Within r2SCAN, HfTiSb (No. 62) is found to have an abs(m_spin) on Ti (SOC) of 0.56 μB.
PdCrGeO6 (No. 102) was studied in r2SCAN and PBEsol+U, where its clamped-ion dielectric permittivity ε(∞) equals 14.5, its lattice contribution to the static dielectric constant equals 10.8, its refractive index n equals 3.81, its birefringence δ equals 0.419, its reflectivity below the band gap equals 0.341 and its electronic polarizability αe equals 17.2 Å³ per formula unit.
Within r2SCAN, BaCa2YPd (No. 123) is found to have a shortest Y–Pd distance of 2.74 Å, a shortest Ca–Pd distance of 2.93 Å and a shortest Ba–Ca distance of 4.01 Å.
Within r2SCAN+U, CuCl2 (I-42d) is found to have a net magnetization of 0.00 μB per atom.
SrCaGa2Si2 (No. 194) was studied in r2SCAN, where its a-axis plasma energy equals 3.1 eV and its Drude plasma energy ħω_p in the c direction equals 3.1 eV.
SrCa5Ga4As8 (C2) was studied in HSE06, where its mass per unit volume equals 4.315 g/cm^3, its mean nearest-neighbour distance equals 2.629 Å, its cell length a equals 13.13 Å, its unit-cell parameter b equals 10.20 Å, its c equals 6.703 Å and its β angle of the conventional unit cell equals 91.40 degrees.
wurtzite BeO (P63mc) was studied in r2SCAN, where its vibrational Helmholtz free energy at 50 K equals 117 meV atom⁻¹, its vibrational Helmholtz free energy at 100 K equals 117 meV atom⁻¹, its vibrational Helmholtz free energy at 200 K equals 116 meV atom⁻¹, its vibrational Helmholtz free energy at 298 K equals 111 meV atom⁻¹, its vibrational Helmholtz free energy at 600 K equals 71 meV atom⁻¹ and its vibrational Helmholtz free energy at 1000 K equals -31 meV atom⁻¹.
A chemically disordered alloy of PdS0.75Se0.25 (No. 84) was studied in r2SCAN, where its mean nearest-neighbour Pd–Se distance equals 2.44 Å and its mean nearest-neighbour Pd–S distance equals 2.36 Å.
Within r2SCAN with HSE06 band edges, Tb_i in Tb3Cu3Sb4 (No. 220) (in the growth that favours it most) is found to have a defect formation energy ΔHD,q (q = +3, EF = EV) of 4.91 eV and a defect formation energy ΔHD,q (q = +2, EF = EV) of 5.34 eV.
Within MACE-MPA-0 (machine-learned potential), KHSO3 (P-1) is found to have a cell volume per atom of 15.4 Å^3/atom.
Within PBEsol, BiSbO4 (No. 88) is found to have a directional harmonic mean hole mass ⟨1/mh*⟩⁻¹ of 1.476 mₑ.
Within r2SCAN, Ni5Zn2Sn (No. 139) is found to have a Re εr at 633 nm wavelength of -8.4 and an imaginary part of the dielectric function at 633 nm of 14.
SrNb10SiO19 (P63) was studied in r2SCAN, where its Sr-site Vzz equals 0.82 ×10²¹ V/m², its EFG asymmetry (Sr) equals 0.01, its unsigned quadrupole coupling constant (QCC) of Sr equals 6.08 MHz, its highest-frequency Sr NQR line equals 1.01 MHz, its Si-site Vzz equals 2.20 ×10²¹ V/m² and its EFG asymmetry (Si) equals 0.00.
MgNi2Sb (No. 225) was studied in r2SCAN, where its resistivity temperature coefficient α at room temperature equals 0.34 % per K, its resistivity ρ at T = 77 K equals 4.1 uOhm cm, its resistivity of a 8 nm nanowire along the most favorable of the three axes at room temperature equals 37 uOhm cm, its current-weighted electron mean free path at room temperature equals 7.3 nm, its Drude lifetime τD at room temperature equals 7.7 fs and its Wiedemann–Franz electronic thermal conductivity at room temperature equals 38 W m⁻¹ K⁻¹.
Within r2SCAN with HSE06 band edges, Vac_Ag in AgInW2O8 (No. 13) (remark: further charges may be stable) is found to have a zero-phonon line for electron capture in charge state 0 of 2.78 eV, a Franck–Condon shift for electron capture at charge 0 of 0.54 eV, an average vibrational quantum for electron capture by a centre of charge 0 of 65 meV, a lower limit on the Huang–Rhys factor for electron capture by a center of charge 0 of 8.2, a classical barrier for nonradiative electron capture in the 0 charge state of 2.34 eV and a luminescence peak if a centre of charge 0 captures an electron radiatively of 2.24 eV.
LiVF4 (No. 14) was studied in r2SCAN+U shifted to the HSE06 gap, where its refractive index n (λ → ∞) equals 1.54, its clamped-ion dielectric permittivity ε(∞) equals 2.36, its n(589 nm) equals 1.55, its Δn(λ → ∞) equals 0.053, its birefringence at 589 nm equals 0.049 and its Abbe no. equals 39.
C6H10O2S (No. 62) was studied in HSE06, where its theoretical smallest direct band-gap energy Eg,dir equals 5.88 eV and its theoretical SOC-corrected band gap equals 5.85 eV.
MgSr2Al7 (No. 115) was studied in HISS, where its theoretical electronic band gap equals 0.00 eV.
CaBeSbH (No. 156) was studied in r2SCAN, where its shear modulus equals 43 GPa and its Young's modulus of elasticity equals 103 GPa.
a-Nb22.1Bi9O68.8 was studied in r2SCAN+rVV10 (remark: a learned potential made the glass), where its optical dielectric constant equals 4.65 and its relative permittivity εr (static) equals 28.1.
rhombohedral KPrO2(10-14) on cubic SrTiO3(110) was studied in r2SCAN+rVV10, where its W_sep equals 0.587 J/m², its minimum interfacial distance equals 2.42 Å and its interfacial dipole shift equals -0.888 eV.
Ti6NbPd5 (No. 71) was studied in r2SCAN, where its heat of formation equals -0.44 eV/atom.
Within HSE06, MnV3S6 (No. 182) is found to have a theoretical smallest direct band-gap energy Eg,dir of 0.84 eV.
NiSiAsP2 (No. 8) was studied in r2SCAN, where its imaginary dielectric function ε2 (interband only) at 0.5 eV equals 13, its imaginary dielectric function ε2 (interband only) at 0.75 eV equals 18, its imaginary dielectric function ε2 (interband only) at 1 eV equals 17, its imaginary dielectric function ε2 (interband only) at 1.25 eV equals 14, its imaginary dielectric function ε2 (interband only) at 1.5 eV equals 9.5 and its imaginary dielectric function ε2 (interband only) at 2 eV equals 14.
Within r2SCAN+DMFT at 600 K with a fixed double counting, paramagnetic, Fe5Al6Si2 (I-43m) (double counting: fixed, bands: r2scan, kelvin: 600) is found to have a charge gap of the paramagnetic DMFT solution of 0.0 eV, a largest dynamically screened local magnetic moment along a single axis in the paramagnetic phase (DMFT) of 0.90 μB and a largest equal-time local moment ⟨m_z²⟩^(1/2) from dynamical mean-field theory (DMFT) of 1.88 μB.
Within r2SCAN, AgScTe2O8 (No. 65) (at 300 K) is found to have a lattice thermal conductivity of 6.2 W m⁻¹ K⁻¹, a lattice thermal conductivity without isotope scattering of 6.2 W m⁻¹ K⁻¹, a lattice thermal conductivity κL for 100 nm grains of 4.8 W m⁻¹ K⁻¹, a phononic thermal diffusivity of 2.4 mm²/s, a constant-volume heat capacity of 2.55 MJ/(m³ K) and a heat-capacity-weighted phonon–phonon linewidth in per cent of frequency of 2.5.
C9H12O3S (P21) was studied in r2SCAN+rVV10, where its m*_DOS (electrons) equals 2.2 mₑ, its NC (300 K) equals 8.1e+19 per cm³, its splitting between the lowest and second-lowest conduction bands equals 0.21 eV, its effective mass (holes) equals 14 mₑ, its hole DOS mass mdh equals 17 mₑ and its NV (300 K) equals 1.7e+21 per cm³.
Within r2SCAN+DMFT at 600 K, NaCu2ScF8 (No. 124) is found to have a proportion of states on the magnetic ions at the poorer edge of the DMFT band gap, defined as 0 if the gap is absent or set by a broad band of 68 %.
TiCoSn (No. 62) was studied in r2SCAN, where its bulk modulus equals 113 GPa.
AgCoF5 (No. 15) was studied in r2SCAN+U (remark: without LO-TO splitting), where its maximum zone-center phonon frequency (no LO-TO splitting) equals 575 cm-1.
Within revPBE, Ta2NiS5 (No. 63) (remark: it relaxed far from the starting structure) is found to have a theoretical electronic band gap of 0.00 eV. As measured, it has a band gap of 0.3 eV (single crystal, 15 K, electronic Raman scattering).
TaNi5 (No. 216) (+1.2% uniaxial strain along [111]) was studied in EAM (force field), where its softest optical mode frequency at q = 0 (negative if unstable) equals -27.83 cm-1.